PET-MAD-S 1.6 (machine-learned potential) predicts that hexagonal HfVN2 (hafnium vanadium nitride) (space group P-6, hexagonal) has a minimum optical phonon frequency ω_min at the Γ point (imaginary modes negative) of 133.0 1/cm.

PET-OMat-S (machine-learned potential) gives CoNiCu6 (space group P4/mmm) a minimum optical phonon frequency ω_min at the Γ point (imaginary modes negative) of 119.9 1/cm.

DFT-PBEsol predicts that Pd3TeSe5 (space group R3) has a minimum optical phonon frequency ω_min at the Γ point (imaginary modes negative) of 94.07 1/cm.

hybrid DFT (HSE06) gives tetragonal Hg2SnSiAs4 (space group I-42m, tetragonal) a minimum optical phonon frequency ω_min at the Γ point (imaginary modes negative) of 22.22 1/cm.

r2SCAN+rVV10 gives CdPbSSe (space group P-6m2) (on the lattice of MgPbSSe) a minimum optical phonon frequency ω_min at the Γ point (imaginary modes negative) of 36.62 1/cm.

PET-OMAD-S (machine-learned potential) gives Pt5Al (space group Cmmm) a minimum optical phonon frequency ω_min at the Γ point (imaginary modes negative) of 90.49 1/cm.

DFT-PBEsol predicts that tetragonal YInN2 (yttrium indium nitride) (space group I-42d, tetragonal) has a minimum optical phonon frequency ω_min at the Γ point (imaginary modes negative) of 125.8 1/cm, a mean clamped-ion dielectric constant of 6.883 and a n_avg (long-wavelength limit, mean over directions) of 2.623.

DFT-PBEsol predicts that MoN (space group P63/mmc) (-1.2% biaxial strain in the (10-10) plane) has a minimum optical phonon frequency ω_min at the Γ point (imaginary modes negative) of 119.1 1/cm.

DFT (r2SCAN) gives tetragonal Cr8Al3B (chromium aluminum boride) (space group P422, tetragonal) a minimum optical phonon frequency ω_min at the Γ point (imaginary modes negative) of 63.34 1/cm.

DFT (r2SCAN) predicts that tetragonal YOs2P2 (yttrium osmium phosphide) (space group I4/mmm, tetragonal) has a minimum optical phonon frequency ω_min at the Γ point (imaginary modes negative) of 50.80 1/cm.

PET-OMAD-S (machine-learned potential) gives Cu2InAlS4 (space group I-42m) a minimum optical phonon frequency ω_min at the Γ point (imaginary modes negative) of 69.38 1/cm, a κ_l,avg (300 K) of 6.965 W/mK, a lattice thermal conductivity perpendicular to the c axis at 300 K of 7.237 W/mK, a κ_ph ∥ c at 300 K of 6.422 W/mK and an average κ_L at 300 K (isotopically pure) of 7.010 W/mK.

HISS gives LaSc2NO2 (space group P-3m1) a minimum optical phonon frequency ω_min at the Γ point (imaginary modes negative) of 131.6 1/cm.

DFT-PBEsol predicts that Sc2RuCu2 (space group I4/mmm) has a minimum optical phonon frequency ω_min at the Γ point (imaginary modes negative) of 124.4 1/cm.

PET-OMAD-S (machine-learned potential) predicts that rhombohedral In6AlAs5Sb2 (space group R3m, rhombohedral) has a minimum optical phonon frequency ω_min at the Γ point (imaginary modes negative) of 22.24 1/cm.

PET-OMat-S (machine-learned potential) predicts that tetragonal Ta3TiV2C6 (tantalum titanium vanadium carbide) (space group P4mm, tetragonal) has a minimum optical phonon frequency ω_min at the Γ point (imaginary modes negative) of 90.47 1/cm.

DFT-PBEsol predicts that trigonal La-Ca-Cu-Ga compound LaCaCu2Ga2 (space group P-3m1, trigonal) has a minimum optical phonon frequency ω_min at the Γ point (imaginary modes negative) of 82.81 1/cm.

r2SCAN+rVV10 gives monoclinic Sn3Se4TeS (space group Cm, monoclinic) a minimum optical phonon frequency ω_min at the Γ point (imaginary modes negative) of 57.15 1/cm.

DFT (r2SCAN) predicts that monoclinic Cs2Al2Sb2S (space group C2/m, monoclinic) has a minimum optical phonon frequency ω_min at the Γ point (imaginary modes negative) of 47.14 1/cm, a mean clamped-ion dielectric constant of 6.252 and a n_avg (long-wavelength limit, mean over directions) of 2.500.

MACE-MPA-0 (machine-learned potential) predicts that orthorhombic Cu2NiSiSe4 (space group Pmn21, orthorhombic) has a minimum optical phonon frequency ω_min at the Γ point (imaginary modes negative) of 44.30 1/cm.

r2SCAN+D3(BJ) gives trigonal ordered WS0.75Se1.25 (space group P3m1, trigonal) (under biaxial strain of +2.4% in the (0001) plane) a minimum optical phonon frequency ω_min at the Γ point (imaginary modes negative) of 15.54 1/cm.

DFT-PBEsol predicts that tetragonal Ti2Rh4Ni2B (titanium rhodium nickel boride) (space group I4/mmm, tetragonal) has a minimum optical phonon frequency ω_min at the Γ point (imaginary modes negative) of 80.33 1/cm.

hybrid DFT (HSE06) predicts that tetragonal CsIF (space group I4/mmm, tetragonal) has a minimum optical phonon frequency ω_min at the Γ point (imaginary modes negative) of 33.59 1/cm.

PET-OMat-S (machine-learned potential) predicts that trigonal Ti3VAl2C2 (titanium vanadium aluminum carbide) (space group P3m1, trigonal) has a minimum optical phonon frequency ω_min at the Γ point (imaginary modes negative) of 95.37 1/cm.

rigid-ion Morse (force field) gives spinel nickel germanate (at p = 4 GPa) a minimum optical phonon frequency ω_min at the Γ point (imaginary modes negative) of 168.6 1/cm.

DFT (r2SCAN) gives delafossite CuAlO2 (space group R-3m) a minimum optical phonon frequency ω_min at the Γ point (imaginary modes negative) of 157.5 1/cm, a mean clamped-ion dielectric constant of 5.252, a n_avg (long-wavelength limit, mean over directions) of 2.292 and an extraordinary minus ordinary refractive index of -0.358. Measurements on CuAlO2 (R-3m) find an electronic permittivity of 3.6 (single crystal, along c, refractive index from interference fringes).

DFT-PBEsol predicts that tetragonal Pb4SnTe5 (lead tin telluride) (space group I4/mmm, tetragonal) has a minimum optical phonon frequency ω_min at the Γ point (imaginary modes negative) of 14.76 1/cm.

DFT-PBEsol predicts that CdSnPAs (space group I212121) (-1% biaxial strain in the (100) plane) has a minimum optical phonon frequency ω_min at the Γ point (imaginary modes negative) of 45.33 1/cm.

PET-MAD-S 1.6 (machine-learned potential) gives K2PtF4 (space group P4/mmm) a minimum optical phonon frequency ω_min at the Γ point (imaginary modes negative) of 105.5 1/cm.

DFT-PBEsol gives orthorhombic Pb2MgHgS4 (lead magnesium mercury sulfide) (space group Pmm2, orthorhombic) a minimum optical phonon frequency ω_min at the Γ point (imaginary modes negative) of -87.86 1/cm.

DFT-PBEsol gives monoclinic In-Ga compound In2Ga (space group C2/m, monoclinic) (with the lattice vectors of In2Sn) a minimum optical phonon frequency ω_min at the Γ point (imaginary modes negative) of 27.37 1/cm.

PET-MAD-S 1.6 (machine-learned potential) predicts that rhombohedral ordered Ge0.5Si3.5C (space group R3m, rhombohedral) has a minimum optical phonon frequency ω_min at the Γ point (imaginary modes negative) of 82.71 1/cm.

hybrid DFT (HSE06) predicts that Heusler Co2MnGa (space group Fm-3m) (+1.6% uniaxial strain along [110], other dimensions held) (remark: doubtful) has a minimum optical phonon frequency ω_min at the Γ point (imaginary modes negative) of 167.0 1/cm.